Calculated properties

Crystal & Space group & Case & experimental value & Method & Result \\
\hline
orthorhombic Rb$_3$CuI$_2$ & #71 & at the lattice parameters of Rb$_3$AuI$_2$ & - & PET-MAD-S 1.6 (machine-learned potential) & wavenumber of the lowest-lying optical phonon at the Brillouin zone centre (negative if imaginary) 26.12 1/cm \\
rhombohedral IGZO & #160 & +1.5% axial strain along [1$\bar{1}$00] at fixed cross-section & unstrained InGaZnO4 (phase not stated): electronic permittivity = 3.6 & r2SCAN & wavenumber of the lowest-lying optical phonon at the Brillouin zone centre (negative if imaginary) 90.22 1/cm; direction-averaged optical dielectric constant 4.121; direction-averaged n(0) 2.030 \\
hexagonal lithium iodate & - & +0.8% biaxial strain parallel to (0001) & unstrained LiIO3 (P63): thermal conductivity = 1.27 W/(m K) (in the basal plane, 300 K), thermal conductivity = 1.27 W/(m K) (in the basal plane, 298 K), thermal conductivity = 0.65 W/(m K) (along c, 300 K) & r2SCAN & wavenumber of the lowest-lying optical phonon at the Brillouin zone centre (negative if imaginary) 89.74 1/cm; orientation-averaged phonon thermal conductivity at 300 K 1.977 W/(m K); phonon thermal conductivity perpendicular to the c-axis at 300 K 1.915 W/(m K); κ$_L$ along the c axis at 300 K 2.103 W/(m K); mean phonon thermal conductivity κ$_{ph}$ at 300 K, excluding phonon-isotope scattering 1.981 W/(m K) \\
orthorhombic Ga$_2$BAs$_2$Sb & #44 & - & - & r2SCAN & wavenumber of the lowest-lying optical phonon at the Brillouin zone centre (negative if imaginary) 84.50 1/cm; orientation-averaged phonon thermal conductivity at 300 K 35.67 W/(m K); mean phonon thermal conductivity κ$_{ph}$ at 300 K, excluding phonon-isotope scattering 36.84 W/(m K) \\
tetragonal MgBeHg$_2$S$_4$ & #121 & - & - & r2SCAN & wavenumber of the lowest-lying optical phonon at the Brillouin zone centre (negative if imaginary) 41.25 1/cm \\
monoclinic Rb$_2$NaGaI$_4$ & #10 & under 1 GPa pressure & - & PBEsol & wavenumber of the lowest-lying optical phonon at the Brillouin zone centre (negative if imaginary) 24.44 1/cm; direction-averaged optical dielectric constant 4.004; direction-averaged n(0) 2.001 \\
FeRhSi2 & P4/mmm & - & - & r2SCAN & wavenumber of the lowest-lying optical phonon at the Brillouin zone centre (negative if imaginary) 113.1 1/cm \\
cubic Ra$_2$YAsO$_6$ & #225 & - & - & r2SCAN & wavenumber of the lowest-lying optical phonon at the Brillouin zone centre (negative if imaginary) 103.3 1/cm; direction-averaged optical dielectric constant 4.228; direction-averaged n(0) 2.056; birefringence Δn (n$_e$ − n$_o$) 0.000 \\
TaSi & Pnma & - & - & HSE06 & wavenumber of the lowest-lying optical phonon at the Brillouin zone centre (negative if imaginary) 101.8 1/cm \\
tetragonal Ni$_3$Cu & #123 & - & - & PBEsol & wavenumber of the lowest-lying optical phonon at the Brillouin zone centre (negative if imaginary) 149.6 1/cm \\
orthorhombic ordered Cs$_{0.25}$Rb$_{0.5}$K$_{0.25}$F & #44 & - & - & r2SCAN+D3(BJ) & wavenumber of the lowest-lying optical phonon at the Brillouin zone centre (negative if imaginary) -62.15 1/cm; direction-averaged optical dielectric constant 2.093; direction-averaged n(0) 1.447 \\
cubic NaSrCdBi & #216 & - & - & PBEsol & wavenumber of the lowest-lying optical phonon at the Brillouin zone centre (negative if imaginary) 50.72 1/cm \\
Na2CaHfTe4 & P2/m & -2.4% biaxial strain in the (001) plane, other dimensions held & - & PBEsol & wavenumber of the lowest-lying optical phonon at the Brillouin zone centre (negative if imaginary) 47.38 1/cm \\
monoclinic TiPtSSe$_3$ & #6 & - & - & rVV10 & wavenumber of the lowest-lying optical phonon at the Brillouin zone centre (negative if imaginary) 86.98 1/cm \\
hexagonal NbSnS$_2$Se$_2$ & #187 & under 1 GPa pressure & - & r2SCAN+D3(BJ) & wavenumber of the lowest-lying optical phonon at the Brillouin zone centre (negative if imaginary) 16.27 1/cm \\
Al3W2Mo & P2/m & - & - & PET-OMat-S (machine-learned potential) & wavenumber of the lowest-lying optical phonon at the Brillouin zone centre (negative if imaginary) 77.89 1/cm \\